Formula	Symmetry	Case	Functional	Remark	Result	expt.
Al4CoTi	Amm2, #38	-	MACE-MPA-0 (machine-learned potential)	-	shear modulus (VRH average) 57.72 GPa; isotropic Young's modulus in the Voigt–Reuss–Hill (VRH) scheme 149.2 GPa; Poisson's ratio ν_H in the Hill approximation 0.293; longitudinal sound velocity v_l (polycrystalline) 6.948 km s⁻¹; transverse sound velocity v_t of the polycrystalline aggregate 3.761 km s⁻¹; θ_D from elastic constants 511.7 K	-
AgNi4Mg5	P4/mmm, #123	-	DFT (r2SCAN)	-	D(E_F) 0.32 per eV per atom	-
Zr4PtAu3	Cm	-	DFT (r2SCAN)	-	4d-projected local density of states at the Fermi level per eV per zirconium atom 1.05; 5d-projected local density of states at the Fermi level per eV per platinum atom 0.17; 5d-projected local density of states at the Fermi level per eV per gold atom 0.12	-
B2PAs	P-4m2, #115	at 4 GPa	SOGGA11	-	calculated band-gap energy 0.70 eV	-
ZnPt2TiCa	I-4m2, #119	-	DFT (r2SCAN)	-	V_zz(Ca) 2.85 ×10²¹ V/m²; quadrupole asymmetry parameter for calcium 0.00; magnitude of e²qQ/h at the Ca site 2.81 MHz; Ca NQR frequency ν_NQR (highest line) 0.602 MHz; V_zz(Ti) 0.67 ×10²¹ V/m²; quadrupole asymmetry parameter for titanium 0.00	-
Pb3KTe4	Cmmm, #65	(1 1 1) slab	r²SCAN+rVV10	-	surface energy 0.30 J/m2	-
Ni2RuMgC	P4/mmm, #123	-	DFT (PBEsol)	-	lowest zone-center optical phonon frequency (negative if imaginary) 141.9 cm⁻¹	-
potassium pentafluorotellurate(IV)	Pbcm, #57	-	DFT (r2SCAN)	-	static relative permittivity 4.4	-
Hf3SiO8	P-43m, #215	-	DFT (r2SCAN)	-	phonon thermal conductivity κ_ph in the direction where it is highest, from the Boltzmann equation with r2SCAN at 300 K 6.52 W/(m·K)	-
magnesium scandium selenide spinel	-	-	DFT (r2SCAN)	-	max. phonon frequency 320 cm⁻¹; frequency of the highest longitudinal optical (LO) mode at the Γ point 320 cm⁻¹; average phonon frequency ⟨ω⟩ 170 cm⁻¹; Debye temp. (from avg. phonon frequency) 325 K; largest gap in the phonon spectrum 0 cm⁻¹; zero-point energy 31.6 meV atom⁻¹	-
Ni3Co	P6_3/mmc, #194	-	DFT (r2SCAN)	-	real part of the dielectric constant at a wavelength of 633 nm -17; ε_2 at 633 nm 28	-
In2Se5	I4/m	-	DD-r²SCANH	-	calculated E_g^dir 2.251 eV	-
α-WLa2O6	-	interstitial H atom (H_i)	r²SCAN with HSE06 band edges	-	(+/0) charge transition level above the VBM 3.50 eV; (+/0) charge transition level below the CBM 0.84 eV	-
alpha-zinc metaphosphate	-	at 600 K	DFT (r2SCAN)	-	frequency at which the normalised accumulated lattice thermal conductivity for 100 nm crystallites reaches 50% 163 cm⁻¹; frequency at which the normalised accumulated lattice thermal conductivity for 100 nm crystallites reaches 90% 959 cm⁻¹	-
AlMn6CaGe5	Cm, #8	-	DFT (r2SCAN)	-	average QTAIM charge of Ca 1.33 e; average QTAIM charge of Mn 0.30 e; average QTAIM charge of Al 0.75 e; average QTAIM charge of Ge -0.78 e	-
zinc-blende BeS	F-43m	-1% biaxial strain in the (111) plane	DFT (r2SCAN)	-	calculated band-gap energy 3.53 eV	unstrained BeS (F-43m): band gap = 5.5 eV
TiK2O2S	Cmcm, #63	-	DFT (r2SCAN)	-	volume 19.0 Å3/atom	-
Zr5P2S4 homobilayer	-	-	r²SCAN+rVV10	this method failed a lab check: work of separation	separation work 0.371 J/m2	-
InSiSe3	P-31m, #162	-	r²SCAN+rVV10	-	energy of exfoliation 16.3 meV/Å²; exfoliation energy per atom 60 meV atom⁻¹; interlayer binding energy for an energetically more favourable stacking 16.5 meV/Å²; monolayer ionization potential 6.22 eV	-
Sr2PdGe	Amm2	-	DFT (r2SCAN)	-	volume 29.0 Å3/atom	-
MnAl2O4 spinel	Fd-3m	-	vdW-DF2	-	C33 244 GPa; C44 96.5 GPa; C66 96.5 GPa	C44 = 124.9 GPa (single crystal, Brillouin scattering)
InPt2Ba3	P2_1/c, #14	-	DFT (r2SCAN)	-	V_zz(In) 16.6 ×10²¹ V/m²; quadrupole asymmetry parameter for indium 0.34; magnitude of e²qQ/h at the In site 309 MHz; In NQR frequency ν_NQR (highest line) 51.1 MHz	-
NbTaCo3Ag	R3m	-	BLYP	-	calculated band-gap energy 0.00 eV	-
Re2AuPdN4	P-3m1, #164	-	DFT (r2SCAN)	-	E_f -0.11 eV per atom	-